With DFT-r2SCAN, we obtain for VSiB (Cmcm, No. 63) a B of 239 GPa, a shear elastic modulus of 204 GPa and an E-modulus of 476 GPa.
Experiment gives Sc (P63/mmc) a = 3.308, c = 5.267 Å (hcp, 298 K) and a density of 2.99 g/cm³ (hexagonal, 298 K). Calculations on hcp Sc (P63/mmc) with DFT-PBEsol yield a unit-cell edge length a of 3.278 Å, a c-axis lattice parameter of 5.080 Å, a density ρ of 3.158 g/cm³ and an avg. NN distance rNN of 3.168 Å.
With DFT-r2SCAN, we obtain for CoFe₂Ge (F-43m, No. 216) a heat of formation of -0.09 eV atom⁻¹.
With DFT-PBE, we obtain for a TiHfO₄(001) slab (P2/c, No. 13) (film 5.0 angstroms in thickness) a surface EA of 3.16 eV.
Experimentally, unstrained Mg (P63/mmc) has a resistivity of 4.39 μΩ cm (polycrystal, 293 K, handbook value). Calculations on hcp Mg (biaxial ε∥ = +3%, (10-10) plane) with DFT-PBEsol yield a ρ(300 K) of 4.0 μΩ·cm.
With r2SCAN+rVV10, we obtain for PdK₂I₂Br₄ (I4/mmm, No. 139) a density ρ of 4.30 g/cm³, an E_compound − E_competing phases of 35 meV/atom and an energy of cohesion of 2.69 eV atom⁻¹.
Calculations on Lu₄NH₄ (P3m1, No. 156) with r2SCAN+rVV10 yield a net magnetization of 0.00 μB/atom.
Calculations on AlCo₂Ta (P4/mmm, No. 123) with DFT-PBEsol yield a lowest Γ-point phonon frequency excluding acoustic modes (imaginary reported as negative) of 144.7 cm⁻¹, a basal-plane resistivity due to electron-phonon scattering at 300 K of 20.58 μΩ·cm, a c-axis resistivity due to electron-phonon scattering at 300 K of 12.53 μΩ·cm and a conduction-electron mean free path at 300 K of 7.803 nm.